Calculated properties

formula & space group & case & experiment & theory & remark & enthalpy of formation [eV atom⁻¹] \\
\hline
PtTi & #62 & - & - & r2SCAN & - & -1.0 \\
AgBrCl & #139 & - & - & r²SCAN+rVV10 & - & -0.4 \\
B$_2$Li$_2$O$_5$Zn & #1 & - & - & HSE06 & - & -2.3 \\
BaH$_8$Mg$_2$Pd & #164 & - & - & r²SCAN+rVV10 & - & -0.3 \\
yttrium pentaphosphide & #11 & - & - & r2SCAN & - & -0.7 \\
Hg$_2$Na$_2$O$_3$ & #44 & - & - & r2SCAN & - & -0.9 \\
Cl$_2$Pd$_2$S & #141 & - & - & r²SCAN+rVV10 & - & -0.5 \\
CsHf$_2$LiS$_5$ & #63 & - & - & r²SCAN+rVV10 & - & -1.8 \\
N$_4$Nb$_2$TaTi & #166 & - & - & LDA & doubtful: it includes the strain energy of another functional's geometry & -1.8 \\
ordered MoZr$_{0.5}$Ti$_{0.5}$N$_2$ & #99 & - & - & r2SCAN & - & -1.0 \\
BeNb$_2$Si$_3$Zr$_3$ & #193 & - & - & r2SCAN & - & -0.7 \\
δ-zinc dichloride & - & - & formation enthalpy = -415.1 kJ/mol (at 298 K) & r²SCAN+D4 & - & -1.4 \\
Zn(OH)2 & Pna21 & - & Zn(OH)2 (beta): formation enthalpy = -641.91 kJ/mol (298 K) & r²SCAN+rVV10 & - & -1.3 \\
Mn$_2$O$_4$Sr & #2 & - & - & r²SCAN+U+rVV10 & - & -2.4 \\
BaPo$_2$RaTe$_2$ & #5 & - & - & r²SCAN+rVV10 & - & -1.3 \\
BaCrO$_3$ & #194 & - & - & r²SCAN+rVV10 & - & -2.7 \\
P$_3$TeZr$_4$ & #187 & - & - & PBEsol & - & -1.4 \\
Fe$_3$NiY$_2$ & #166 & - & - & r2SCAN & - & -0.1 \\
IIn$_4$Ir & #125 & NM calculation & - & r2SCAN & - & -0.1 \\
potassium fluoroformate & #1 & - & - & r2SCAN & - & -1.9 \\
CsS$_3$Ta & #186 & - & - & PBE & - & -1.2 \\
hcp cadmium metal & #194 & - & Cd (α): formation enthalpy = -0.14 kcal/mol (298 K, relative to γ-Cd) & r²SCAN+rVV10 & - & 0.0 \\
AgF$_6$Sc & #14 & - & - & r²SCAN+rVV10 & - & -2.7 \\
Li6BiSb & P4/mmm & 1 + 1 superlattice & - & PBEsol & - & -0.6 \\
indium triphosphide & #166 & - & - & PBEsol & - & -0.1 \\
Ba2SbI & R-3m & - & - & r²SCAN+rVV10 & - & -1.7 \\
Li5CrBr8 & Cmmm & - & - & r2SCAN & - & -1.6 \\
KBaPb6 & Fm-3m & - & - & r²SCAN+rVV10 & - & -0.3 \\
Cd$_3$SSe$_3$Te$_2$Zn$_3$ & #8 & - & - & r2SCAN & doubtful: it includes the strain energy of another functional's geometry & -0.7 \\
Pb2BrF3 & C2/m & - & - & r2SCAN & - & -2.2 \\
BaMgS$_4$Si & #23 & - & - & r2SCAN & - & -1.6 \\
vanadium(III) oxyhydroxide & #7 & - & - & r²SCAN+U & - & -2.0 \\